DFT results

We ran r2SCAN on IrRhNdLaO6 [No. 4] and found that its atomic volume is 12.5 Å3/atom.
When TaKO3 [No. 221] (Pm-3m starting model) is calculated with r2SCAN, the atomic volume is 12.8 Å3/atom. Measurements on TaKO3 (Pm-3m) find a volume of 12.69 Å³/atom (298 K, diffraction).